| compound | symmetry | method | remark | result | experiment |
|---|---|---|---|---|---|
| uranium dibismuthide | P4/nmm | GGA-PBEsol | not the ground state | unit-cell parameter a 4.411 angstrom; unit-cell edge length c 8.791 angstrom; density ρ 12.74 g/cc; mean nearest-neighbor separation 3.159 angstrom; separation of the closest pair of atoms 3.119 angstrom | a = 4.445, c = 8.908 Å (X-ray powder diffraction), density = 12.38 g/cm³ (tetragonal) |
| Fr2YbAgCl6 | Fm-3m | r²SCAN+rVV10 shifted to the HSE06 gap | - | absorption coefficient at 589 nm from direct transitions 0.00 per μm; theoretical maximum power conversion efficiency of a 0.5 μm thick solar cell from direct absorption 9.4 % | - |